- Cd3Ga3As3SeS2 (Cm): HSE average volume per atom 24.6 Å^3/atom
- Ti$_2$Ru$_5$GaB$_2$ (P4/mbm, no. 127): r²SCAN average volume per atom 12.5 Å^3/atom
- L12 titanium trialuminide: r²SCAN average volume per atom 15.5 Å^3/atom
- BaPbTa2O6 (P4/mmm), -2% biaxial strain in the (001) plane: GGA-PBEsol average volume per atom 13.0 Å^3/atom
- MnSbS$_2$ (R-3m, no. 166): r²SCAN average volume per atom 21.4 Å^3/atom
- WO(BO$_3$) (Cmm2, no. 35): r2SCAN+U average volume per atom 12.5 Å^3/atom
- PtAu$_2$ (C2/m, no. 12), ε_[100] = +2.4%, uniaxial: r²SCAN average volume per atom 16.7 Å^3/atom
- Gd$_3$RuO$_7$ (Cmc2$_1$, no. 36): r²SCAN average volume per atom 13.2 Å^3/atom; vs observed: Gd3RuO7 (Cmcm): volume 13.11 Å³/atom (diffraction)
- RbLiCdSe$_2$ (I-4m2, no. 119): r2SCAN+rVV10 average volume per atom 26.4 Å^3/atom
- HfTa$_3$C$_4$ (Cmmm, no. 65): GGA-PBEsol average volume per atom 11.2 Å^3/atom
- W$_2$O$_3$Br$_4$ (C2/m, no. 12): rev-vdW-DF2 average volume per atom 23.0 Å^3/atom
- W$_6$Ni$_7$ (R-3m, no. 166): PET-OMat-S (machine-learned potential) average volume per atom 13.0 Å^3/atom
- Ba$_2$BiInS$_5$ (Cmc2$_1$, no. 36): HSEsol average volume per atom 26.6 Å^3/atom; vs observed: volume 27.36 Å³/atom (293 K, diffraction)
- Lu2AsTe (R-3m): PET-MAD-S 1.6 (machine-learned potential) average volume per atom 24.8 Å^3/atom
- VNiSi (Pnma, no. 62): GGA-PBEsol average volume per atom 11.9 Å^3/atom
- Mo3Cu (Cmmm): GGA-PBEsol average volume per atom 14.5 Å^3/atom